Simulation summary

2H-gallium phosphide / PBEsol on HSE06 bands with spin–orbit coupling / hole mobility perpendicular to the c axis at room temperature 264.3 cm²/(V s) / c-axis hole mobility at room temperature 174.2 cm²/(V s) / μh (strain-plane average, 300 K) 219.2 cm²/(V s) / μh (300 K, perpendicular to the strained plane) 264.3 cm²/(V s) [experiment: GaP (F-43m): hole mobility 135 cm²/(V s) (295 K, Hall mobility), hole mobility 150 cm²/(V s) (300 K, handbook's upper value for pure samples); GaP (zincblende, F-43m): hole mobility 150 cm²/(V s) (300 K)]